First-principles data

## La3Y3Li3Mg2Al [Imm2], on the lattice of La3Y3Zn3Mg2Al
r²SCAN results
lowest optical phonon at the zone centre (negative if imaginary): 43.93 cm⁻¹

## BaMnO<sub>4</sub>Rb [Pnma, No. 62]
r2SCAN+U results
formation energy: -2.2 eV per atom

## InIr<sub>2</sub>NiZn<sub>2</sub>Zr<sub>3</sub> [Amm2, No. 38]
r²SCAN results
unscreened plasma energy of free electrons: 3.18 eV
least unscreened plasma energy over polarisations: 2.54 eV
lowest plasmon: 14.75 eV
sunlight absorbed by an opaque piece: 42 %
daylight through a 10 nm film: 19 %
width of hyperbolic range: 0.00 eV

## Mg<sub>2</sub>Ti [P-3m1, No. 164]
r²SCAN results
resistivity times mean free path along worst axis: 113 ×10⁻¹⁶ Ω m²

## BaCuInSe3 [Cmcm, orthorhombic], calculated at 300 K
r2SCAN+rVV10 results
median free path (heat carriers): 7.7 nm
median speed (heat carriers): 1.7 km/s
median lifetime (heat carriers): 4.8 ps

## Mo<sub>2</sub>N<sub>3</sub>Zr [P4/mmm, No. 123]
GGA-PBEsol results
density of states within about 0.4 eV of the Fermi level: 0.630 states/eV per atom

## monolayer MoSSe (Se side down) on Tl(0001)
r2SCAN+rVV10 results
unrelaxed work of separation: 0.462 J/m²
spacing: 3.19 Å
work function of the contact: 3.56 eV
change of vacuum level on adding the sheet: 1.27 eV

## HK [R3m, No. 160]
PET-OMat-S (machine-learned potential) results
volume: 23 Å³ per atom
expt.: HK (Fm-3m): volume 23.15 Å³/atom (diffraction)